Simulation summary

- A15 Nb3Pb (space group Pm-3n): PBE0 lattice constant a 5.328 Å; vs experiment: a = 5.333 Å (diffraction)
- CsCuCrTeSe₂ (space group P2₁/m, monoclinic): r²SCAN+rVV10 electric field gradient V_zz at Te -21.8 ×10²¹ V/m², Te quadrupolar asymmetry parameter η_Q 0.73
- FeRh₂O₆ (space group P3̄1m, trigonal): r²SCAN+U relative change in magnetic moment per unit volumetric strain, (dM/M)/(dV/V) 0.42, bulk modulus 185 GPa
- strontium nitride (Sr₃N₂) (space group R3̄c, rhombohedral): r²SCANh calculated bandgap energy 1.10 eV
- K3(SeO4)F (space group I4/mcm): r2SCAN maximum polar LO phonon wavenumber 918 cm^-1
- V₂Ni₂In (space group P4/mbm, tetragonal): r2SCAN rigidity modulus 60 GPa, elastic modulus 158 GPa
- (0001) La₆ZrO₁₂ surface (space group R3̄, rhombohedral): r2SCAN E_surf 0.69 J/m^2
- Ba₃In₂PaO₉ (space group P3̄m1, trigonal): r2SCAN Pa 6d orbital occupancy per atom 1.8, E_F-referenced center of mass of the occupied Pa 6d partial DOS -2.97 eV, Pa 5f orbital occupancy per atom 1.6, E_F-referenced center of mass of the occupied Pa 5f partial DOS -1.83 eV, O 2p orbital occupancy per atom 4.9, E_F-referenced center of mass of the occupied O 2p partial DOS -1.70 eV
- Mg₂InNbO₆ (space group R3, rhombohedral): MACE-MPA-0 (machine-learned potential) mean atomic volume 11.7 Å3/atom
- Sc₃As₂S (space group P3̄m1, trigonal): r2SCAN lowest zone-centre optic mode frequency (negative when imaginary) 118.9 cm^-1
- RuPd₃As₂ (space group Ibam, orthorhombic): r2SCAN volume-normalized absorption cross section of a small nanosphere in water (400–700 nm) 14 μm²/μm³, volume-normalized absorption cross section of a small nanosphere in water (700–1350 nm) 3.6 μm²/μm³
- Y₄Cu₂AgAl (space group R3̄m, rhombohedral): r2SCAN mean atomic volume 22.4 Å3/atom
- Zr₆IrAs₂ (space group P6̄2m, hexagonal): r2SCAN position of the reflectivity dip 400 nm, R_min at the reflectivity dip 42 %
- Fe₄NiIr₇ (space group P3̄m1, trigonal): r2SCAN magnetisation μ_0M 0.082 T, spin polarization at E_F -6 %
- Ti₅MoBi₂ (space group I4/mmm, tetragonal): r2SCAN Bi 6p orbital occupancy per atom 3.7, E_F-referenced center of mass of the occupied Bi 6p partial DOS -3.86 eV
- SrFeSn₃ (space group I4mm, tetragonal): r2SCAN mean atomic volume 25.9 Å3/atom
- CsCl-type RhIn (space group Pm-3m): derived from ABINIT (r²SCAN) and from the RPA on formation and cohesion (on r²SCAN's orbitals) ΔE_f(RPA) − ΔE_f(DFT) -0.01 eV atom⁻¹
- Ag₂CdSiS₄ (space group Pmn2₁, orthorhombic): r2SCAN powder SHG coefficient 6.85 pm/V, largest nonlinear optical coefficient d with fundamental and second harmonic polarised in the same direction 16.1 pm/V, Miller's delta 0.063 pm/V
- SrNpO₂(SeO₃)₂ (space group P1̄, triclinic): r²SCAN+U mean atoms-in-molecules (AIM) charge on Sr 1.69 e, mean atoms-in-molecules (AIM) charge on Np 2.93 e, mean atoms-in-molecules (AIM) charge on Se 2.09 e, mean atoms-in-molecules (AIM) charge on O -1.10 e
- Rb₂NaRuBr₆ (space group P2₁/c, monoclinic), double counting: following, kelvin: 600: PBEsol+DMFT at 600 K relative DMFT spectral weight of the magnetic ions at the poorer gap edge (taken as 0 for no gap or a gap set by a wide band) 75 %
- ordered Ba₀.₈Ca₀.₂S (space group R3̄m, rhombohedral): r²SCAN and r²SCAN+rVV10 static relative permittivity 12.5
- Pm₆BiO₁₂ (space group R3̄, rhombohedral): r2SCAN (remark: 4f moments left out) maximum local magnetic moment 0.17 μB, magnetisation μ_0M 0.04 T, magnitude of the spin polarisation P at the Fermi energy 100 %, energy of the lowest non-ferromagnetic order relative to the ferromagnetic state 15 meV per magnetic atom
- low quartz (silicon dioxide), n-type carriers: PBEsol on HSE06 bands μ_drift (∥ a, 300 K) 130 cm²/Vs, drift mobility along the c axis at 300 K 150 cm²/Vs
- Y₃ZrS₆ (space group R3̄, rhombohedral): r2SCAN magnetisation μ_0M 0.047 T, spin polarization at E_F 93 %